First-principles data

According to PBEsol, monoclinic TiZrN2O in #12 has a lowest optical phonon frequency at Γ (imaginary shown as negative) of 149.1 1/cm. According to r²SCAN, phenakite-type BeLi2F4 has a compression modulus of 54 GPa. According to r²SCAN, a small electron polaron in trigonal ZnS in #156 (remark: no self-trapped carrier was found) has a stabilisation energy of the self-trapped state of 0.00 eV. At the r²SCAN+rVV10 level, fcc Co(110) on top of trigonal GeO2(10-11) (remark: this method failed a lab check: work of separation) shows an interfacial work of separation of 1.95 J/m². At the r²SCAN+rVV10 level, cubic SF7B in #198 (spin polarization neglected) shows an atomic volume of 12.7 Å³/atom. Measurements on SF7B (Pnma) find a volume of 13.77 Å³/atom (diffraction). At the HSE06 level, monoclinic UIn2Cl4F2 in #12 shows a calculated min. direct gap of 3.42 eV. At the r²SCAN level, orthorhombic PtNiCr in #44 shows an atomic volume of 13.0 Å³/atom. According to r²SCAN, orthorhombic AlNi3Y4 in #25 has an elastic stiffness C44 of 30.0 GPa, an elastic stiffness C55 of 22.8 GPa and an elastic stiffness C66 of 40.1 GPa. At the r²SCAN+rVV10 level, Fm-3m CaF2(110) on R3c BiFeO3(11-20) shows an interfacial work of separation of 1.12 J/m², a shortest nearest-neighbour distance across the interface of 2.27 Å and an interfacial dipole of -0.67 eV. According to r²SCAN, rhombohedral Zn17Ce2 in #166 has an E above hull of 0.0 meV per atom, a cohesive energy of the solid of 2.01 eV atom⁻¹ and a calculated density of 7.61 g/cm^3. According to r²SCAN + spin-orbit coupling, monoclinic Cu2B2SeS3 in #5 has an equilibrium electron-hole pair density of the undoped crystal at 900 K of 1.2e+15 cm^-3. According to r²SCAN, orthorhombic InCu10Ca in #47 has a L* value of 85, a CIE 1976 a* coordinate of 2, a CIELAB yellow-blue coordinate b* of 6 and a metric chroma C*_ab of 6.